crystal	space group	system	method	remark	calculated smallest direct gap [eV]	expt.
Ge3Si3N8	Pm	-	PBEsol	-	3.331	-
MgZnSe2	R3m	-	HSE06@PBE	-	2.634	-
lithium zinc antimonide (LiZnSb)	P63mc	(11-20) surface, 4.3 Å thick film	HSE06@PBE	-	1.390	-
SnSi3	P-4m2	-0.8% uniaxial strain along [100]	PBEsol	doubtful: the gap is so narrow that the bands may be crossed or inverted	0.355	-
4H-silicon carbide	-	-	HSE06@PBE	-	4.417	SiC (3C, F-43m): smallest direct gap 6.0 eV (298 K)
Ba3SnTi2O9	P4/mmm	-	PBE0	-	4.072	-
zinc silicon nitride (ZnSiN2)	P3m1	+2% (0001) biaxial strain, out-of-plane dimension fixed	mBJ	-	1.142	-
zinc-blende ZnS	F-43m	uniaxial strain ∥ [001]: -1.5%	GW (G₀W₀@PBE)	-	3.332	unstrained ZnS (β, F-43m): band gap 3.6 eV (0 K)
InAlN2	R3m	+1% (0001) biaxial strain, out-of-plane dimension fixed	PBEsol	-	0.781	Al0.5In0.5N (alloy, wurtzite, P63mc): optical gap 2.56 eV (film, sputtered on sapphire, degenerate n-type 10^20-10^21 cm-3, Burstein-Moss shifted)
SrGaSiH	P3m1	biaxially strained by -1% in the (0001) plane	PBE0@PBE	-	2.422	-
Ba2Bi2O5	P21/c	biaxially strained by +2.4% in the (001) plane	HSE06@PBE	-	2.984	-
ZrSnS4	-	2D sheet	HSE06@PBE	-	1.890	-
rock-salt magnesium sulfide	-	biaxially strained by -1% in the (001) plane	GW (G₀W₀@PBE)	-	5.358	-
CaCN2	R-3m	at 8 GPa	PBEsol	-	4.071	-
Pt3Ta2Se8	Pbam	-	PBE0@PBE	-	1.934	-
GaAlO3	R3m	+1.5% (0001) biaxial strain, out-of-plane dimension fixed	HSE06@PBE	-	3.434	GaAlO3 (alloy, R-3c): band gap 6.45 eV (film, XPS energy-loss onset)
rhombohedral potassium niobate	-	-	HSE06@PBE	-	4.826	-
InAlP2	P-4m2	constrained to the GaAlP2 lattice	PBEsol	-	1.709	In0.5Al0.5P (zincblende random alloy, F-43m): smallest direct gap 2.6 eV (film, low-temperature optical absorption)
BiSbSTe2	R3m	2D sheet, 3-layer stack	PBE+D3(BJ)	doubtful: the gap is so narrow that the bands may be crossed or inverted	0.076	-
Sc3InN4	P4/mmm	uniaxial strain ∥ [100]: -2%	LDA	doubtful: the gap is so narrow that the bands may be crossed or inverted	0.115	-
potassium tetrabromopalladate(II) (K2PdBr4)	P4/mmm	+3% uniaxial deformation along [001], cell otherwise fixed	r2SCAN	-	1.481	unstrained K2PdBr4 (P4/mmm): optical gap 1.82 eV (single crystal, 8 K, optical absorption)
Li2Se	Fm-3m	on the lattice of Li2S	PBE	-	4.205	-
defect chalcopyrite cadmium gallium selenide	-	-	GLLB-SC	-	2.525	smallest direct gap 2.5 eV (photoconductivity)
ReMoS4	-	sheet	HSE06@PBE	-	1.281	-
zinc-blende beryllium telluride	-	-	PBE	-	3.622	smallest direct gap 4.1 eV (298 K)
sodium antimonite (NaSbO2)	C2/c	(001) surface, 6.6 Å thick film	HSE06@PBE	-	2.804	-
B2AsSb	P-4m2	-	GW (G₀W₀@PBE)	-	1.364	-
YAlN2	P3m1	-	GW (G₀W₀@PBE)	-	3.407	-
perovskite potassium zinc fluoride	Pm-3m	at 12 GPa	GW (G₀W₀@LDA)	-	10.35	-
GeSi3	Fmm2	+2% uniaxial strain along [100], other dimensions held	RPBE	-	0.258	-
BST50 (BaSrTi2O6)	I4mm	under +5.4% shear between [100] and [001]	r²SCANh	doubtful: the cells may differ in a second way, such as a distortion that only some of them made, so their differences needn't come from the stated change	3.222	BaSrTi2O6 (alloy, Pm-3m): smallest direct gap 3.96 eV (film, optical transmittance)
InGaN2	P3m1	-3% biaxial strain in the (0001) plane, other dimensions held	HSE06@PBE	-	1.526	In0.5Ga0.5N (alloy, wurtzite, P63mc): band gap 1.75 eV (film, 295 K, optical absorption)